{"compound": "Ni3Ti2Te3O16", "space_group": "Cm", "method": "r2SCAN+U", "E_above_hull [meV/atom]": 141, "ρ [g/cm^3]": 5.22, "formation energy with SOC [eV atom⁻¹]": -1.590}
{"compound": "Ba4Ce2In2O11", "space_group": "Pm", "method": "r²SCAN", "mean atomic volume [A^3/atom]": 17.1}
{"compound": "BaAg2Al4", "space_group": "Cmmm", "method": "r²SCAN", "bulk modulus K [GPa]": 60}
{"compound": "Ti5O9", "space_group": "P1", "method": "r2SCAN+U", "remark": "without LO-TO splitting", "highest optical phonon frequency at Γ [cm-1]": 773}
{"compound": "InAl5GaP4Sb3", "space_group": "Cm", "method": "GGA-PBEsol", "E_form [eV atom⁻¹]": -0.27}
{"compound": "Rh2SiSb", "space_group": "Pmn2_1", "method": "r²SCAN", "PDOS(EF) of rhodium 4d orbitals per eV per atom of Rh": 0.24, "PDOS(EF) of silicon 3p orbitals per eV per atom of Si": 0.11, "PDOS(EF) of antimony 5s orbitals per eV per atom of Sb": 0.024, "PDOS(EF) of antimony 5p orbitals per eV per atom of Sb": 0.16}
{"compound": "SrMg2As2", "space_group": "P-3m1", "system": "aluminum dopant on a magnesium site", "method": "r2SCAN+rVV10 with HSE06 band edges", "remark": "further charges may be stable", "(+1/0) level relative to the valence band maximum [eV]": 1.92, "(+1/0) level's depth below the conduction band minimum [eV]": 0.03}
{"compound": "LaFe2Si2", "space_group": "I4/mmm", "system": "(1 0 1) surface plane, terminated by half a plane of La over Fe", "method": "r²SCAN", "mean in-plane tensile surface stress [N/m]": 0.1}
{"compound": "Ti2NbTe", "space_group": "P4/mmm", "method": "r²SCAN", "occupation n_5p per Te atom": 4.3, "Te 5p-band center vs. EF (occupied states) [eV]": -4.99}
{"compound": "K2Zn(H2P2O7)2·2H2O", "space_group": "P-1", "system": "oxygen self-interstitial", "method": "HSE06", "(+2/+1) level relative to the valence band maximum [eV]": 0.95, "(+2/+1) level's depth below the conduction band minimum [eV]": 6.19, "(+1/0) level relative to the valence band maximum [eV]": 1.99, "(+1/0) level's depth below the conduction band minimum [eV]": 5.14, "(0/-1) level relative to the valence band maximum [eV]": 3.22, "(0/-1) level's depth below the conduction band minimum [eV]": 3.91}
{"compound": "Zr4NiCu", "space_group": "P4/mmm", "method": "HSE06", "lowest zone-center optical phonon frequency (negative if imaginary) [cm-1]": 67.26}
{"compound": "ordered Al0.25In0.75P0.75Sb0.25", "space_group": "Pm", "system": "uniaxial [100] strain of +2.4%", "method": "LDA", "calculated energy band gap [eV]": 0.00}
{"compound": "Sr2ScPt4Si3", "space_group": "P-4m2", "method": "r²SCAN", "energy width ΔE of the hyperbolic window [eV]": 0.00, "⟨ε2^inter⟩ (800–2500 nm)": 35}
{"compound": "ordered HgTe0.8Se0.2", "space_group": "R3m", "method": "HSE06+SOC", "thermopower of the undoped material at room temperature assuming DOS-proportional scattering [μV K⁻¹]": -72, "thermopower of the undoped material at 600 K assuming DOS-proportional scattering [μV K⁻¹]": -102, "thermopower of the undoped material at 900 K assuming DOS-proportional scattering [μV K⁻¹]": -94}
{"compound": "InTiS2", "space_group": "P3m1", "method": "r2SCAN+rVV10", "occupation n_5s per In atom": 1.4, "In 5s-band center vs. EF (occupied states) [eV]": -4.41, "occupation n_5p per In atom": 1.5, "occupation n_3d per Ti atom": 2.7, "Ti 3d-band center vs. EF (occupied states) [eV]": -3.54, "occupation n_3p per S atom": 4.6}
{"compound": "MoAs2O7", "space_group": "P2_1/c", "method": "r²SCAN", "mean atomic volume [A^3/atom]": 14.6, "experiment": "volume 14.08 Å³/atom (293 K, diffraction)"}
{"compound": "Sr2MnRh4Sb3", "space_group": "P-4m2", "method": "r²SCAN", "D(EF) [per eV per atom]": 0.53}
{"compound": "RuPt3", "system": "(110) slab, ~10 Å thick ({100} of the parent cubic lattice), outermost Pt replaced by Au", "method": "r²SCAN", "remark": "doubtful", "work function [eV]": 5.18}
{"compound": "TiSe3", "space_group": "P2_1/m", "method": "r2SCAN+D4", "mean atomic volume [A^3/atom]": 21.9}
{"compound": "HfNiPtZn", "space_group": "I-4m2", "method": "r²SCAN", "asymmetry parameter of the electric field gradient at Hf": 0.00, "Vzz(Ni) [×10²¹ V/m²]": -4.61, "asymmetry parameter of the electric field gradient at Ni": 0.00}
{"compound": "Ta3Si4", "space_group": "I4/mmm", "method": "WC", "mean atomic volume [A^3/atom]": 15.1}
{"compound": "K3Na3ScBr8", "space_group": "R-3m", "method": "r2SCAN+rVV10", "net magnetic moment μ [μ_B/atom]": 0.07}
{"compound": "RbKNbCl6", "space_group": "P-31c", "method": "r2SCAN+rVV10", "mean atomic volume [A^3/atom]": 32.1}
{"compound": "MgHg3SeTe3", "space_group": "R3m", "system": "(11-20) surface, 9.1 Å film", "method": "WC", "conduction band minimum below the vacuum level [eV]": 4.12}